Computed values

DFT (r2SCAN) run on Ho-211 (BaHo2CuO5), at 600 K finished: lattice component of thermal conductivity (κl) = 2.4 W/m·K, lattice thermal conductivity without isotope scattering = 2.4 W/m·K, polycrystalline lattice thermal conductivity (100 nm grain size) = 2.0 W/m·K, lattice component of thermal diffusivity = 0.82 mm²/s, volumetric specific heat at constant volume = 2.93 MJ/(m³ K), Cv-weighted anharmonic phonon linewidth as % of frequency = 4.9
r2SCAN+rVV10 run on orthorhombic Ag2SnTe2S in Cmc21, at 300 K finished: lattice thermal conductivity (κl) along [100] = 0.37 W/m·K, κph ∥ b = 0.43 W/m·K, κL along c = 0.47 W/m·K
DFT (r2SCAN) run on rhombohedral Ba3Rh2O9 in R-3c, at 300 K finished: lattice component of thermal conductivity (κl) = 2.3 W/m·K, lattice thermal conductivity without isotope scattering = 2.3 W/m·K, polycrystalline lattice thermal conductivity (100 nm grain size) = 1.8 W/m·K, lattice component of thermal diffusivity = 0.97 mm²/s, volumetric specific heat at constant volume = 2.34 MJ/(m³ K), Cv-weighted anharmonic phonon linewidth as % of frequency = 2.0
DFT (r2SCAN) run on MgZrN2 in I41/amd, at 300 K finished: lattice thermal conductivity (κl) along [100] = 13 W/m·K, κph ∥ b = 13 W/m·K, κL along c = 10 W/m·K
DFT (r2SCAN) run on delafossite AgRhO2 in R-3m, at 600 K finished: lattice component of thermal conductivity (κl) = 25 W/m·K, lattice thermal conductivity without isotope scattering = 25 W/m·K, polycrystalline lattice thermal conductivity (100 nm grain size) = 18 W/m·K, lattice component of thermal diffusivity = 8.3 mm²/s, volumetric specific heat at constant volume = 3.02 MJ/(m³ K), Cv-weighted anharmonic phonon linewidth as % of frequency = 2.2
DFT (r2SCAN) run on orthorhombic InNbO4 in Pnc2, at 600 K finished: lattice component of thermal conductivity (κl) = 4.4 W/m·K, lattice thermal conductivity without isotope scattering = 4.4 W/m·K, polycrystalline lattice thermal conductivity (100 nm grain size) = 3.4 W/m·K, lattice component of thermal diffusivity = 1.4 mm²/s, volumetric specific heat at constant volume = 3.15 MJ/(m³ K), Cv-weighted anharmonic phonon linewidth as % of frequency = 3.8
r2SCAN+rVV10 run on Cs2GeSe4 in C2/m, at 300 K finished: lattice thermal conductivity (κl) along [100] = 0.45 W/m·K, κph ∥ b = 0.57 W/m·K, κL along c = 0.42 W/m·K
r2SCAN+rVV10 run on wurtzite InAs in P63mc, at 300 K finished: lattice component of thermal conductivity (κl) = 24 W/m·K, lattice thermal conductivity without isotope scattering = 24 W/m·K, polycrystalline lattice thermal conductivity (100 nm grain size) = 7.6 W/m·K, lattice component of thermal diffusivity = 17 mm²/s, volumetric specific heat at constant volume = 1.40 MJ/(m³ K), Cv-weighted anharmonic phonon linewidth as % of frequency = 1.0; vs lab value: InAs (P63mc): thermal conductivity = 14 W/(m K) (nanostructure, 70 nm, along c, 295 K, 3-omega on suspended single nanowires)